Computed values

When Sn$_{3}$WO$_{8}$ (tin tungsten oxide) (space group Immm, orthorhombic) is calculated with PBEsol, the mean linear expansion coefficient α at room temperature is 8.815 ppm/K, the Grüneisen parameter at room temperature is 1.540, the C$_{P}$(T = 300 K) is 241.8 J/(mol K) and the entropy S at T = 298.15 K is 242.2 J/(mol K).
When La2Rh2In (space group P4/mbm) is calculated with PBEsol, quasi-harmonic to first order, at constant pressure, with the electrons' part, if any, the isobaric heat capacity C$_{p}$ at room temperature (PBEsol) is 129.0 J/(mol K).
We ran self-consistent phonons (a learned potential corrected by r2SCAN, on DFT's structure as the potential relaxed it when warm) on the K-Cd compound KCd$_{2}$ (space group Imma, orthorhombic) (temperature: 100) and found that its vibrational entropy at 100 K from SCPH with an r2SCAN-corrected machine-learning potential is 75.9 J/(mol K) and its temperature above which the structure is dynamically stable by SCPH with a machine-learning potential corrected to r2SCAN is 0.0 K.
In the lab, ZrB2 (P6/mmm) at ambient pressure shows a standard entropy of 35.9 J/(mol K) (298 K). We ran PBEsol on AlB2-type ZrB$_{2}$ (space group P6/mmm, hexagonal) (P = 10 GPa) and found that its entropy S at T = 298.15 K is 33.00 J/(mol K).
Measurements on KF (Fm-3m) find a linear thermal expansion coefficient of 31 10⁻⁶/K (rock-salt), a Grüneisen parameter of 1.45 (298.15 K, thermodynamic), a heat capacity of 49.04 J/(mol K) (298 K) and a standard entropy of 66.55 J/(mol K) (298 K). We ran PBEsol on KF (space group Fm-3m) and found that its mean linear expansion coefficient α at room temperature is 33.05 ppm/K, its Grüneisen parameter at room temperature is 1.599, its C$_{P}$(T = 300 K) is 49.48 J/(mol K) and its entropy S at T = 298.15 K is 66.52 J/(mol K).
We ran PBEsol+DMFT at 600 K with a fixed double counting on Co$_{3}$FeSe$_{8}$ (cobalt iron selenide) (space group R$\bar{3}$, rhombohedral) (double counting: fixed, kelvin: 600) and found that its DMFT magnetic-ion character of the band-edge states (lesser of the two edge values, 0 if there is no gap or a broad band defines it) is 0.0 % and its electronic heat capacity coefficient by DMFT is 66 mJ/(mol K²).
As measured, LuPO4 (I41/amd) at ambient pressure has a heat capacity of 99.72 J/(mol K) (298.15 K, fit to adiabatic and drop calorimetry) and a standard entropy of 99.72 J/(mol K) (298.15 K, adiabatic calorimetry). As measured, LuPO4 (zircon, I41/amd) at ambient pressure has a linear thermal expansion coefficient of 6.2 10⁻⁶/K (293 to 1273 K, dilatometer). We ran PBEsol on xenotime-type LuPO$_{4}$ (P = 6 GPa) and found that its softest optical mode frequency at q = 0 (negative if unstable) is 86.65 1/cm, its mean linear expansion coefficient α at room temperature is 3.086 ppm/K, its Grüneisen parameter at room temperature is 0.697, its C$_{P}$(T = 300 K) is 99.48 J/(mol K) and its entropy S at T = 298.15 K is 96.66 J/(mol K).
We ran PET-OMat, quasi-harmonic to first order, at constant pressure (on a structure that the potential relaxed and DFT didn't) on PrBr (praseodymium bromide) (space group P6$_{3}$/mmc, hexagonal) and found that its C$_{p}$ at room temperature (MLIP) is 51.8 J/(mol K).
We ran a learned potential, quasi-harmonic to first order, at constant pressure, on a structure that the potential relaxed and DFT didn't on Sc$_{2}$CSb (space group P6$_{3}$/mmc, hexagonal) and found that its C$_{p}$ at room temperature (MLIP) is 86.4 J/(mol K).
Experiment gives CdSe (hexagonal, P63mc) a standard entropy of 83.3 J/(mol K) (298 K). Experiment gives CdSe (wurtzite, P63mc) a heat capacity of 49.4 J/(mol K) (300 K). When zinc-blende CdSe (space group F$\bar{4}$3m, cubic) is calculated with PBEsol, the Grüneisen parameter at room temperature is 0.422, the C$_{P}$(T = 300 K) is 48.18 J/(mol K) and the entropy S at T = 298.15 K is 86.06 J/(mol K).
We ran PET-OMAD-S (machine-learned potential) on wurtzite MgTe (space group P6$_{3}$mc, hexagonal) and found that its softest optical mode frequency at q = 0 (negative if unstable) is 35.44 1/cm, its mean linear expansion coefficient α at room temperature is 1.045 ppm/K, its basal-plane linear expansion coefficient α$_{⊥}$ at room temperature is 0.921 ppm/K, its α$_{c}$ at room temperature is 1.292 ppm/K, its Grüneisen parameter at room temperature is 0.097 and its C$_{P}$(T = 300 K) is 47.00 J/(mol K).
When Zn4Te3O (space group P-43m) is calculated with PBEsol, the mean linear expansion coefficient α at room temperature is 7.753 ppm/K, the Grüneisen parameter at room temperature is 0.857, the C$_{P}$(T = 300 K) is 190.40 J/(mol K) and the entropy S at T = 298.15 K is 311.28 J/(mol K).
Experimentally, Li3N (P6/mmm) has a heat capacity of 18.48 cal/(mol K) (298 K). When beta-Li$_{3}$N is calculated with PBEsol, the softest optical mode frequency at q = 0 (negative if unstable) is 234.0 1/cm, the mean linear expansion coefficient α at room temperature is 26.31 ppm/K, the basal-plane linear expansion coefficient α$_{⊥}$ at room temperature is 28.88 ppm/K, the α$_{c}$ at room temperature is 21.17 ppm/K, the Grüneisen parameter at room temperature is 1.548 and the C$_{P}$(T = 300 K) is 74.48 J/(mol K).
As measured, LuCo2 (Fd-3m) has a band gap of 0 eV (a metal, no gap) and a Sommerfeld coefficient of 26.55 mJ/(mol K²) (zero field, at 0 K, low-temperature heat capacity). When LuCo2 (space group I41/amd) (double counting: fixed, kelvin: 600) is calculated with PBEsol+DMFT at 600 K with a fixed double counting, paramagnetic, the paramagnetic DMFT band gap is 0.0 eV, the mass enhancement m*/m from DFT+DMFT is 1.7, the γ per formula unit (DMFT) is 13.9 mJ/(mol K²), the maximum persistent local magnetic moment along one axis in the paramagnetic state (DMFT) is 0.4 μ_B and the max. local √⟨m_z²⟩ (DMFT) is 1.51 μ_B.
When the Zr-Au compound ZrAu$_{4}$ (space group I4/m, tetragonal) (element: Au) is calculated with PBEsol, harmonic, the ω$_{upper}$/ω$_{lower}$ for the first phonon band gap (PBEsol, 1 if none) is 1.21, the PBEsol zero-point energy is 20.1 meV per atom, the vibrational entropy at 298 K (PBEsol) is 218.0 J/(mol K), the normalized first moment of the Au partial phonon DOS (PBEsol) is 94 1/cm, the average force constant of the Au atoms from DFT-PBEsol is 115 N/m and the one-dimensional root mean square displacement of gold atoms at 0 K (PBEsol) is 0.0323 Å.
In the lab, GaF3 (R-3c) shows a heat capacity of 89.01 J/(mol K) (298 K). When GaF$_{3}$ (gallium fluoride) (space group R$\bar{3}$c, rhombohedral) is calculated with PBEsol, the softest optical mode frequency at q = 0 (negative if unstable) is 137.6 1/cm, the mean linear expansion coefficient α at room temperature is 19.53 ppm/K, the basal-plane linear expansion coefficient α$_{⊥}$ at room temperature is 28.21 ppm/K, the α$_{c}$ at room temperature is 2.187 ppm/K, the Grüneisen parameter at room temperature is 0.686 and the C$_{P}$(T = 300 K) is 83.12 J/(mol K).
When PdBi2 (I4/mmm) is measured, the volume is 24.46 Å³/atom (diffraction). When the Pd-Bi compound PdBi$_{2}$ (space group Pnnm, orthorhombic) (temperature: 300) is calculated with PET-MAD, anharmonic (SCPH), at 300 K (on a structure that the potential relaxed and DFT didn't), the mean atomic volume at room temperature by SCPH with a machine-learned force field (MLFF) is 26.99 Å^3/atom and the vibrational entropy at 300 K by SCPH in a learned potential is 142.5 J/(mol K).
When LiTaH$_{4}$ (lithium tantalum hydride) (space group R$\bar{3}$m, rhombohedral) (element: H) is calculated with PET-MAD, harmonic, on a structure that the potential relaxed and DFT didn't, the upper-to-lower edge frequency ratio of the lowest phonon band gap (machine-learning potential, 1 if no gap) is 2.12, the zero-point vibrational energy (ZPVE) from a machine-learning interatomic potential is 157.7 meV per atom, the MLIP vibrational entropy S$_{vib}$ at 298 K is 64.2 J/(mol K), the average vibrational frequency of H from a machine-learning potential is 1171 1/cm, the mean force constant ⟨F⟩ of hydrogen calculated with a machine-learning interatomic potential is 86 N/m and the MLIP-predicted per-axis RMS thermal displacement of H atoms at 0 K is 0.1255 Å.
When Rb$_{3}$MgH$_{5}$ (rubidium magnesium hydride) (space group Immm, orthorhombic) is calculated with PET-MAD, harmonic (on a structure that the potential relaxed and DFT didn't), the upper-to-lower edge frequency ratio of the lowest phonon band gap (machine-learning potential, 1 if no gap) is 1.51, the zero-point vibrational energy (ZPVE) from a machine-learning interatomic potential is 88.4 meV per atom, the MLIP vibrational entropy S$_{vib}$ at 298 K is 199.8 J/(mol K) and the harmonic vibrational heat capacity at T = 298 K using a machine-learning force field (MLFF) is 144.0 J/(mol K).
When LiTi$_{4}$Si$_{4}$ (lithium titanium silicide) (space group C2/m, monoclinic) is calculated with a learned potential, harmonic, on a structure that the potential relaxed and DFT didn't, the upper-to-lower edge frequency ratio of the lowest phonon band gap (machine-learning potential, 1 if no gap) is 1.08, the zero-point vibrational energy (ZPVE) from a machine-learning interatomic potential is 55.9 meV per atom and the MLIP vibrational entropy S$_{vib}$ at 298 K is 180.9 J/(mol K).
We ran r2SCAN, quasi-harmonic to first order, at constant pressure, with the electrons' part, if any on SrZnO$_{2}$ (strontium zinc oxide) (space group Pnma, orthorhombic) and found that its heat capacity at constant pressure at room temperature (r2SCAN) is 86.4 J/(mol K).
Experimentally, Mg2Pb (Fm-3m) has a linear thermal expansion coefficient of 21.5 10⁻⁶/K (298 K), a heat capacity of 72.43 J/(mol K) (300 K) and a standard entropy of 119.3 J/(mol K) (298 K). When antifluorite Mg$_{2}$Pb is calculated with PBEsol, the mean linear expansion coefficient α at room temperature is 19.15 ppm/K, the Grüneisen parameter at room temperature is 1.500, the C$_{P}$(T = 300 K) is 73.44 J/(mol K) and the entropy S at T = 298.15 K is 114.21 J/(mol K).
We ran r2SCAN, harmonic, at constant volume on the Hf-Co-Cu-Sn compound Hf$_{2}$CoCuSn$_{2}$ (space group P$\bar{4}$m2, tetragonal) (element: Sn) and found that its r²SCAN-calculated harmonic lattice heat capacity C$_{v}$ at 298 K is 141.6 J/(mol K).
Experiment gives TiN (NaCl type, Fm-3m) a standard entropy of 7.24 cal/(mol K) (298 K). When TiN (space group P63/mmc) is calculated with r2SCAN, harmonic, the upper-to-lower edge frequency ratio of the lowest phonon band gap (r2SCAN, 1 if no gap) is 1.15, the zero-point energy (ZPE) calculated with r2SCAN is 73.8 meV per atom and the r2SCAN vibrational entropy at 298 K is 29.4 J/(mol K).